According to DFT-r2SCAN, Ca3Ni4Ga4 (space group I-43m) has a shear modulus of 40.6 GPa, a Young's modulus of 105 GPa, a Poisson ratio of 0.30, a density of 5.35 g/cm³, a hydrostatic bulk modulus of 87.1 GPa and a universal anisotropy index of 0.01.
At the r²SCAN+U level, Ba4Nb3VO12 (space group Im-3m, #229) shows a log moment slope with log volume of 1.56 and a hydrostatic bulk modulus of 158 GPa.
According to DFT-r2SCAN, Ba8Ge2P (space group C2/m, #12) has a mean Bader basin volume (Ba) of 39.7 Å³, a mean Bader basin volume (Ge) of 50.2 Å³ and a mean Bader basin volume (P) of 45.9 Å³.
In the lab, CuSCN (P63mc) shows a band gap of 3.6 eV. According to DFT-r2SCAN, 2H beta-CuSCN has a r2SCAN gap without the coupling of 2.17 eV.
At the DFT-r2SCAN level, Mg3Ni3Al2 (space group P4/mmm) shows a volume of 15 Å³ per atom.
According to DFT-HSE06, Ga4Al2AsSb5 (100) (space group C2, #5) (slab thickness = 6.4 Å) has a surface electron affinity of 4.6 eV.
In the lab, TlI (Cmcm) shows a Debye temperature of 103 K (polycrystal, calorimetric, specific heat at 1.7-20 K). According to r²SCAN+rVV10, CsCl-type TlI (space group Pm-3m, #221) has a highest phonon frequency of 88 cm-1, a highest longitudinal phonon frequency at gamma of 88 cm-1, a mean phonon frequency of 46 cm-1, a Debye temperature of the mean phonon frequency of 88 K, a widest phonon gap of 0 cm-1 and a zero point energy of 8.5 meV/atom.
At the HSE06+D3 level, a 2D slab of ordered HfS0.5Se1.5 (space group Pmn21, #31) (layer count 1) shows a cleavage energy of 0.2 J/m².
Experimentally, unstrained PtCo (tetragonal, P4/mmm) has a saturation moment per atom of 1.18 μB (low temperature). At the DFT-r2SCAN level, PtCo (space group R-3m, #166) (constrained to the PtRu lattice) shows a magnetic moment of 1.1 μB per atom.
According to DFT-r2SCAN, SrSc4Ni5 (space group P4/mmm, #123) has a plasma frequency of 4.64 eV, a rms Fermi velocity of 4.77 ×10⁵ m/s, a resistivity times mean free path of 11.5 ×10⁻¹⁶ Ω m², a lowest plasma frequency of 2.39 eV, a highest plasma frequency of 5.43 eV and a resistivity times mean free path along best axis of 8.69 ×10⁻¹⁶ Ω m².
At the DFT-r2SCAN level, a nearest-neighbor Mg_Hf–Sc_Hf pair in ferroelectric orthorhombic HfO2 shows a transition level above valence band (0/-1) of 0.20 eV and a transition level above valence band (-1/-3) of 0.81 eV.
According to MACE-MPA-0+D3(BJ) (machine-learned potential), ScBiSe3 (space group R3m, #160) has a bulk modulus of 41 GPa.